Task: estimate the r2SCAN+rVV10 with HSE06 band edges result for a Sb_Te center in InSiTe3 (space group #12) (site 8j at 0.24 0.17 0.74).
Answer: no. of unpaired e⁻ (charge +1) 0.00, no. of unpaired e⁻ (charge 0) 1 and no. of unpaired e⁻ (charge -1) 0.00

Q: What does r2SCAN meta-GGA give for LiSrCu(1 0 1) surface (space group #62)?
A: The specific surface energy is 0.57 J/m².

Q: What does r2SCAN meta-GGA give for TiTaC2 (space group #166)?
A: The λ at the reflectance dip is 600 nm and the reflectance at the dip minimum is 30 %.

Task: estimate the r2SCAN meta-GGA result for PtCuAu (space group #63).
Answer: lightness in the CIE L*a*b* color space 84, CIELAB a* (+ red, − green) -2, CIELAB yellow-blue coordinate b* 7 and chroma in the CIE L*a*b* colour space 8

Task: estimate the r2SCAN+rVV10 result for a Cu(111) coating on PbWO4(101).
Answer: metal–substrate distance 2.21 Å

Task: estimate the r2SCAN shifted to the HSE06 gap result for palladium(IV) fluoride (PdF4) (space group #19).
Answer: n_a(589 nm) 2.18, b-axis refractive index at 589 nm 2.11 and index of refraction along c at a wavelength of 589 nm 2.23

Task: estimate the r2SCAN meta-GGA result for tungsten diarsenide (WAs2) (space group #12).
Answer: crystal density 11.21 g cm⁻³, avg. NN distance r_NN 2.522 Å, cell parameter a 8.453 Å, cell parameter along the b axis 4.547 Å, c-axis lattice parameter 5.711 Å and ∠(a, c) of the conventional cell 115.8 degrees
As measured, it has a = 9.085, b = 3.318, c = 7.69 Å (powder, X-ray diffraction, on the paper's own axes).

Task: estimate the r2SCAN meta-GGA result for amorphous Co55Fe22B15Ga8 alloy (remark: a learned potential made the glass).
Answer: c_v (harmonic, 100 K) 0.234 J/g·K, c_v (harmonic, 150 K) 0.323 J/g·K, c_v (harmonic, 200 K) 0.374 J/g·K, c_v (harmonic, 250 K) 0.404 J/g·K, c_v (harmonic, 300 K) 0.424 J/g·K and c_v (harmonic, 400 K) 0.446 J/g·K

Q: What does r2SCAN+rVV10 give for ordered SnSe0.5Te0.5 (space group #31) (+1.6% uniaxial strain along [100])?
A: The electron band mass is 0.22 m0.

Task: estimate the HSE06 hybrid DFT result for MnCr2MoO8 (space group Cmmm).
Answer: max. abs. magnetic moment per Mn atom (within atomic spheres) 2.75 μ_B, max. abs. magnetic moment per Cr atom (within atomic spheres) 2.34 μ_B and max. abs. magnetic moment per Mo atom (within atomic spheres) 0.12 μ_B

Q: What does r2SCAN+U+rVV10 give for Mn4SiO4(TeO3)Cl2 (space group #11)?
A: The mean net atomic charge of Mn from Bader analysis is 1.54 e, the mean net atomic charge of Si from Bader analysis is 3.31 e, the mean net atomic charge of O from Bader analysis is -1.47 e, the mean net atomic charge of Te from Bader analysis is 2.32 e and the mean net atomic charge of Cl from Bader analysis is -0.75 e.

Q: What does DFT-LDA give for Al2CS (space group P-4m2) (at 1.5 GPa)?
A: The atomic volume is 14.6 A^3/atom.

Q: What does r2SCAN meta-GGA give for Ti6Pd7Al16 (space group #225)?
A: The atomic volume is 15.5 A^3/atom.

Q: What does r2SCAN meta-GGA give for LiBaSr2Sc2GaAs2O5 (space group #119) (remark: or more)?
A: The hole effective mass in the heaviest direction is 50 m0.

Q: What does r2SCAN meta-GGA give for BaLaAuO3 (space group #63)?
A: The c-axis hole mass m_h,c is 0.90 m0, the m_h* along a is 8.5 m0 and the hole mass along the b-axis is 12 m0.

Q: What does r2SCAN shifted to the HSE06 gap give for SrMnPuO6 (space group #163)?
A: The refractive index for 589 nm light polarised normal to the c axis is 2.39 and the index of refraction along c at a wavelength of 589 nm is 2.06.

Q: What does r2SCAN meta-GGA give for Cu5InO4 (space group #23)?
A: The net magnetization is 0.00 Bohr magnetons per atom.

Task: estimate the r2SCAN+U result for clinopyroxene CaCoGe2O6 (at 600 K).
Answer: intragrain lattice thermal conductivity along a for a grain size of 100 nm 2.3 W m-1 K-1, lattice contribution to the thermal conductivity along b within one grain of size 100 nm 2.0 W m-1 K-1 and c-axis lattice thermal conductivity of a single 100 nm grain 3.1 W m-1 K-1

Task: estimate the r2SCAN meta-GGA result for CaLa4Te5 (space group I4/mmm).
Answer: phonon energy at which the cumulative resistivity at 77 K reaches 50% of its total 8.4 meV

Q: What does HSE06 hybrid DFT give for a Cl_O center in BaZn2(PO4)2 (space group #14) (site 4e at 0.44 0.65 0.62)?
A: The transition level (1+/1-) above E_v is 3.94 eV and the transition level (1+/1-) below E_c is 2.17 eV.

Q: What does r2SCAN meta-GGA give for ordered ZrNbAl0.25Ga0.75 (space group #38)?
A: The formation energy is -0.47 eV atom⁻¹.

Q: What does DFT (PBEsol) give for ordered Hg0.5Zn0.5S0.5Se0.5 (space group #186)?
A: The atomic volume is 23.9 A^3/atom.

Q: What does r2SCAN meta-GGA give for Tl2SrO4 (space group #62)?
A: The F_vib(50 K) is 45 meV atom⁻¹, the F_vib(100 K) is 42 meV atom⁻¹, the F_vib(200 K) is 27 meV atom⁻¹, the F_vib(298 K) is 3 meV atom⁻¹, the F_vib(600 K) is -112 meV atom⁻¹ and the F_vib(1000 K) is -321 meV atom⁻¹.

Task: estimate the r2SCAN meta-GGA result for GaAlO3 (space group Pna21).
Answer: band center of the strongest IR absorption 566 1/cm, infrared intensity I_IR of the strongest IR-active phonon 357 km/mol, sum of IR intensities 3702 km/mol and wavenumber of the highest-lying longitudinal polar phonon 882 1/cm

Task: estimate the r2SCAN meta-GGA result for calcium pyroniobate (Ca2Nb2O7) (space group #2) (at 300 K).
Answer: intragrain lattice thermal conductivity along a for a grain size of 100 nm 2.2 W m-1 K-1, lattice contribution to the thermal conductivity along b within one grain of size 100 nm 2.0 W m-1 K-1 and c-axis lattice thermal conductivity of a single 100 nm grain 2.1 W m-1 K-1

Q: What does DFT (PBEsol) give for ordered Ga0.8Al0.2Sb (space group #160)?
A: The elastic stiffness coefficient c33 is 104.7 GPa, the elastic stiffness coefficient c44 is 27.25 GPa, the ν_H is 0.253, the empirically estimated Vickers hardness is 4.657 GPa, the polycrystalline longitudinal sound velocity is 4.193 km/s and the polycrystalline shear wave velocity is 2.413 km/s.

Q: What does r2SCAN+rVV10 with HSE06 band edges give for interstitial H in MgHgCd2S4 (space group I-42m) (in the growth that favours it most) (remark: further charges may be stable)?
A: The defect formation enthalpy with the Fermi energy at midgap is 0.94 eV.

Q: What does DFT (PBEsol) give for Cd2ZnSeTe2(1 0 0) surface (space group #36) (6.6 Å film)?
A: The surface IP is 5.54 eV.

Q: What does r2SCAN meta-GGA give for cesium uranyl tetrachloride (Cs2UO2Cl4) (space group #12) (+2.25% biaxial strain in the (001) plane, other dimensions held) (remark: doubtful)?
A: The harmonic mean of the directional hole effective masses is 5.958 m0.

Q: What does r2SCAN+U give for BaMnV2O8 (space group C2/m)?
A: The Curie–Weiss θ is 10 K.

Q: What does r2SCAN meta-GGA give for Lu2ZrO5 (space group #63) (at 600 K)?
A: The median mean free path of heat carriers is 36 nm, the κ-weighted median phonon speed is 2.8 km/s and the median lifetime of the phonons responsible for heat conduction is 11 ps.

Task: estimate the r2SCAN meta-GGA result for zircon-type ytterbium orthoarsenate (+3% uniaxial strain along [001], other dimensions held) (remark: 4f levels left out).
Answer: calculated E_g 4.36 eV